DFT results

Mn3Al4Si2 (C2), u: 6.5, double counting: fixed, bands: r2scan, kelvin: 600 | r2SCAN+DMFT at 600 K with U = 6.5 eV and a fixed double counting, paramagnetic | energy gap from paramagnetic DMFT 0.0 eV | maximum single-axis long-lived local moment of the paramagnetic phase from DMFT 0.74 Bohr magnetons | largest instantaneous local magnetic moment along one axis from DMFT 1.99 Bohr magnetons
SnRh2Ti3O (Fd-3m) | GGA-PBEsol | shear modulus G 78 GPa | tensile modulus 205 GPa
chalcopyrite CuBSe2 (I-42d), +3% uniaxial strain along [110] | r²SCAN | cell volume per atom 17 A^3/atom
GeS2 (germanium disulfide) (Fdd2) | HLE17 | calculated direct band gap 2.867 eV
TiHfO (P3m1), lattice parameters set to HfZrO values | PBEsol+DMFT | maximum dynamically screened moment of a d shell in the paramagnetic state 0.097 Bohr magnetons | largest equal-time local magnetic moment of any d shell 1.558 Bohr magnetons | quasi-particle mass in units of the bare band mass 1.175
InAgGe2O6 (C2/c) | r²SCAN | EFG tensor eigenvalue Vzz for Ge -10.4 ×10²¹ V/m² | Ge quadrupolar asymmetry parameter ηQ 0.84 | size of the Ge NMR quadrupolar coupling CQ 49.4 MHz | highest ν_NQR(Ge) 7.74 MHz
V4Y3GdO16 (C222) | r²SCAN | ΘCW 0.056 K
X2-Y2SiO5 (C2/c) | BLYP | static dielectric constant ε0 12 [lab value: static permittivity = 10.96 (middle principal value, infrared generalized ellipsometry)]